First-principles data

With PBEsol+DMFT, we obtain for a (0001)-oriented slab of Pt3Ag2 (thickness ~12 Å, Ru replacing the outermost Pt atoms) an electronic heat capacity coefficient of 43.240 mJ/(mol K²).

With PBEsol+DMFT, we obtain for the (100) surface of CoPdNi [C2/m] (10.6 Å film) an electronic heat capacity coefficient of 117.90 mJ/(mol K²).

With PBEsol+DMFT, we obtain for the (110) surface of ScNbCo2 [P4/mmm] (4.3 Å film) an electronic heat capacity coefficient of 10.304 mJ/(mol K²).

Calculations on Mg2ZnO3 [P-3m1, #164] with harmonic phonons in HSE06 (as a correction to r²SCAN's) yield a vibrational entropy at 298 K (HSE06) of 100.2 J/(mol K), a heat capacity at 298 K in the harmonic approximation (HSE06) of 115.8 J/(mol K), an upper-to-lower edge frequency ratio of the lowest phonon band gap (HSE06, 1 if no gap) of 1, a HSE06 highest zone-center phonon frequency without the non-analytical correction of 640 cm⁻¹, a frequency of the most unstable phonon mode in HSE06 (negative, or 0 if all modes are stable) of 0 cm⁻¹ and a lowest zone-center optical phonon frequency (HSE06, imaginary shown as negative) of 143 cm⁻¹.

With r²SCAN+U, we obtain for Ca5Mn4O9 [Cm] a vibrational entropy at 50 K of 14 J/(mol K), a vibrational entropy at 100 K of 81 J/(mol K), a vibrational entropy at 200 K of 248 J/(mol K), a vibrational entropy at 298 K of 389 J/(mol K), a vibrational entropy at 600 K of 675 J/(mol K) and a vibrational entropy at 1000 K of 898 J/(mol K).

Calculations on amorphous Si-Ca-Ti-O (cation ratio Si:Ca:Ti = 55:37:8) with r²SCAN+rVV10 (remark: a learned potential made the glass) yield a S_vib at T = 300 K of 2.02 k_B per atom and a ZPE of 87.9 meV per atom.

Calculations on La2Mg3Rh2 [C2/m, #12] with r2SCAN meta-GGA yield an energy above the hull (EAH) of 25 meV per atom, a cohesive energy of 3.93 eV/atom, a DOS at E_F of 0.49 per eV per atom, a bare electronic specific heat coefficient γ of 8.12 mJ/(mol K²) and a calculated density of 5.76 g/cm^3.

Calculations on amorphous BC (ρ = 2.099 g/cm³) with r²SCAN+rVV10 (remark: a learned potential made the glass) yield a S_vib at T = 300 K of 0.855 k_B per atom and a ZPE of 136 meV per atom.

Calculations on SmRh4B4 [P42/nmc] with r2SCAN meta-GGA yield a C_V,m at 50 K of 41.4 J/(mol K), a C_V,m at 100 K of 95.4 J/(mol K), a C_V,m at 200 K of 157.5 J/(mol K), a C_V,m at 298 K of 186.3 J/(mol K), a C_V,m at 600 K of 213.3 J/(mol K) and a C_V,m at 1000 K of 220.5 J/(mol K).

With r2SCAN meta-GGA, we obtain for Rh3Ir [P4/mmm, #123] an energy above the hull (EAH) of 9 meV per atom, a cohesive energy of 5.87 eV/atom, a DOS at E_F of 1.14 per eV per atom, a bare electronic specific heat coefficient γ of 10.76 mJ/(mol K²), a calculated density of 15.03 g/cm^3 and a ΔE_f with SOC of -0.018 eV/atom.

With r2SCAN meta-GGA, we obtain for InGa14Bi [Amm2, #38] an energy above the hull (EAH) of 137 meV per atom, a cohesive energy of 2.65 eV/atom, a DOS at E_F of 0.40 per eV per atom, a bare electronic specific heat coefficient γ of 15.2 mJ/(mol K²), a calculated density of 6.67 g/cm^3 and a ΔE_f with SOC of 0.130 eV/atom.

With r2SCAN meta-GGA, we obtain for Ca2Cu7Zn [P-4m2, #115] an energy above the hull (EAH) of 102 meV per atom, a cohesive energy of 3.33 eV/atom, a DOS at E_F of 0.38 per eV per atom, a bare electronic specific heat coefficient γ of 9.0 mJ/(mol K²) and a calculated density of 5.99 g/cm^3.

With PET-OMAD-S (machine-learned potential), we obtain for rocksalt SrS [Fm-3m, #225] a directionally averaged linear coefficient of thermal expansion (CTE) at 300 K of 14.31 ppm/°C, a Grüneisen parameter at 300 K of 1.498, a constant-pressure heat capacity at 300 K of 48.26 J/(mol K) and a S_298.15 of 68.90 J/(mol K). Experiment gives it a linear thermal expansion coefficient of 14 10⁻⁶/K (rock salt, 298 K), a heat capacity of 48.7 J/(mol K) (298 K) and a standard entropy of 16.3 cal/(mol K) (298.15 K, low-temperature calorimetry).

Calculations on rutile-type SiO2 with PET-OMAD-S (machine-learned potential) yield a S_298.15 of 25.818 J/(mol K). Experimentally, it has a standard entropy of 6.13 cal/(mol K) (stishovite, 298 K).

With r²SCAN+rVV10, we obtain for MnGa2TeSe3 [P1, #1] a C_V,m at 50 K of 63.7 J/(mol K), a C_V,m at 100 K of 117.6 J/(mol K), a C_V,m at 200 K of 155.4 J/(mol K), a C_V,m at 298 K of 165.2 J/(mol K), a C_V,m at 600 K of 172.2 J/(mol K) and a C_V,m at 1000 K of 173.6 J/(mol K).

With r2SCAN meta-GGA, we obtain for K2Cd2O3 [P21/c, #14] a vibrational entropy at 50 K of 30.8 J/(mol K), a vibrational entropy at 100 K of 82.6 J/(mol K), a vibrational entropy at 200 K of 165.9 J/(mol K), a vibrational entropy at 298 K of 225.4 J/(mol K), a vibrational entropy at 600 K of 340.2 J/(mol K) and a vibrational entropy at 1000 K of 427.7 J/(mol K).

With r2SCAN meta-GGA, we obtain for Ti6BSb2 [P-62m, #189] an energy above the hull (EAH) of 0.0 meV per atom, a cohesive energy of 4.98 eV/atom, a DOS at E_F of 0.38 per eV per atom, a bare electronic specific heat coefficient γ of 8.10 mJ/(mol K²), a calculated density of 6.00 g/cm^3 and a ΔE_f with SOC of -0.600 eV/atom.

Calculations on Mg6PdGa2 [P-62m] with r2SCAN meta-GGA yield an energy above the hull (EAH) of 3 meV per atom, a cohesive energy of 2.52 eV/atom, a DOS at E_F of 0.37 per eV per atom, a bare electronic specific heat coefficient γ of 7.83 mJ/(mol K²) and a calculated density of 3.79 g/cm^3.

With PBEsol+DMFT, we obtain for NiInSn [R3m] an electronic heat capacity coefficient of 5.094 mJ/(mol K²).

With r2SCAN meta-GGA, we obtain for MnRhAu2 [I-4m2, #119] an energy above the hull (EAH) of 43 meV per atom, a cohesive energy of 4.07 eV/atom, a DOS at E_F of 0.58 per eV per atom, a bare electronic specific heat coefficient γ of 5.48 mJ/(mol K²), a calculated density of 14.49 g/cm^3 and a ΔE_f with SOC of -0.212 eV/atom.

With r2SCAN meta-GGA, we obtain for Ti2Pt2Cu [P4/mbm] an energy above the hull (EAH) of 145 meV per atom, a cohesive energy of 5.59 eV/atom, a DOS at E_F of 0.62 per eV per atom, a bare electronic specific heat coefficient γ of 7.35 mJ/(mol K²), a calculated density of 11.48 g/cm^3 and a ΔE_f with SOC of -0.663 eV/atom.

Calculations on Ca4Al5Ge6 [Cmc21] with r2SCAN meta-GGA yield an energy above the hull (EAH) of 71 meV per atom, a cohesive energy of 3.77 eV/atom, a DOS at E_F of 0.20 per eV per atom, a bare electronic specific heat coefficient γ of 6.9 mJ/(mol K²) and a calculated density of 3.75 g/cm^3.

With DFT (PBEsol), we obtain for zincblende GaN [F-43m, #216] (at 12 GPa) a directionally averaged linear coefficient of thermal expansion (CTE) at 300 K of 2.521 ppm/°C, a Grüneisen parameter at 300 K of 0.687, a constant-pressure heat capacity at 300 K of 34.10 J/(mol K) and a S_298.15 of 31.40 J/(mol K). When GaN (P63mc) at ambient pressure is measured, the heat capacity is 36 J/(mol K) and the standard entropy is 36.4 J/(mol K) (at 298 K, by low-temperature heat-capacity calorimetry). When GaN (hexagonal, P63mc) at ambient pressure is measured, the linear thermal expansion coefficient is 5.59 10⁻⁶/K (used for in-plane mismatch).

With PBEsol+DMFT, we obtain for BaSrRhSn [R3m, #160] an electronic heat capacity coefficient of 16.452 mJ/(mol K²).